Simulation summary

* ZnP (Pbca, #61): r2SCAN static dielectric constant ε0 18.9
* Zn2SiTe4 (I-42m): HSEsol static dielectric constant ε0 9.9
* CrSiSe3 (R-3, #148): r2SCAN+rVV10 and PBEsol+U static dielectric constant ε0 11.9
* rutile GeO2 (P4_2/mnm, #136), +1% uniaxial strain along [100], other dimensions held: PBEsol static dielectric constant ε0 14.4; vs experimental value: unstrained GeO2 (P42/mnm): static permittivity = 14.5 (single crystal, in the basal plane, infrared reflectance)
* double perovskite TmSr2SbO6: r2SCAN static dielectric constant ε0 16.7; vs experimental value: TmSr2SbO6 (tetragonal): static permittivity = 11.4 (at 1 MHz)
* Cu3PS4 (I-42m, #121): r2SCAN static dielectric constant ε0 10.7
* KHCl2 (R-3m, #166): PBEsol static dielectric constant ε0 6.8
* CdMg4Te5 (P3m1, #156): r2SCAN and r2SCAN+rVV10 static dielectric constant ε0 7.8
* beta-TeO3, -3% biaxial strain in the (11-20) plane: r2SCAN static dielectric constant ε0 12.2
* PtK2Cl4 (P4/mmm, #123): r2SCAN and r2SCAN+rVV10 static dielectric constant ε0 4.7
* CaRb2Cl2I2 (I4/mmm, #139), at 6 GPa: PBEsol static dielectric constant ε0 6.1
* Ba2AlGa3O8 (P1): PBEsol static dielectric constant ε0 14.4
* Li2GeO3 (Cmc2_1, #36): revPBE static dielectric constant ε0 7.3; vs experimental value: static permittivity = 6.36 (powder, Hakki-Coleman microwave resonator)
* CsHS (P2_1/m, #11): r2SCAN+D3(BJ)-ATM static dielectric constant ε0 6.4
* CuPN2 (I-42d), -0.8% biaxial strain in the (110) plane: PBEsol static dielectric constant ε0 11.0
* Ga2CoSe4 (I-4, #82): r2SCAN and PBEsol+U static dielectric constant ε0 11.1
* SrMnGe2O6 (C2/c): r2SCAN+U and HSE06 static dielectric constant ε0 9.8
* GaMg2SbN4 (Pc, #7): r2SCAN static dielectric constant ε0 9.1
* MgCa2O3 (Immm, #71), at 1.5 GPa: PBEsol static dielectric constant ε0 30.3
* Fr2LuAgBr6 (Fm-3m), +1.5% uniaxial strain along [110]: PBEsol static dielectric constant ε0 10.8
* Ta7BiO19 (P6_322, #182): r2SCAN static dielectric constant ε0 55.1
* Cs3RbCu2P2 (Pm): r2SCAN (remark: doubtful) static dielectric constant ε0 12.5
* Magnéli phase V4O7: PBEsol+U static dielectric constant ε0 28.6
* HfIn2F6 (P-3m1, #164): r2SCAN and r2SCAN+rVV10 (remark: has imaginary modes) static dielectric constant ε0 10.0
* RbHg2Br5 (P21/m): r2SCAN+rVV10 static dielectric constant ε0 12.6
* ZnBa2Te2F2 (P-4m2, #115), +1.12% shear strain between [001] and [100]: PBEsol static dielectric constant ε0 12.9
* ZrNa2RbKS3Se (Cm, #8): PBEsol (remark: doubtful: the cells may differ in a second way, such as a distortion that only some of them made, so their differences needn't come from the stated change) static dielectric constant ε0 5.5
* SnTiO4 (I4_1md, #109): LDA static dielectric constant ε0 55.2
* Mg4Fe3GaO16B4 (Pm, #6): r2SCAN+U, with HSE06's ε∞ static dielectric constant ε0 11.3
* mullite-type Al4Bi2O9: r2SCAN static dielectric constant ε0 12.7
* La4Ga2O9 (P21/c): r2SCANh static dielectric constant ε0 15.5
* K2TiSi6O15 (P-1): r2SCAN static dielectric constant ε0 7.9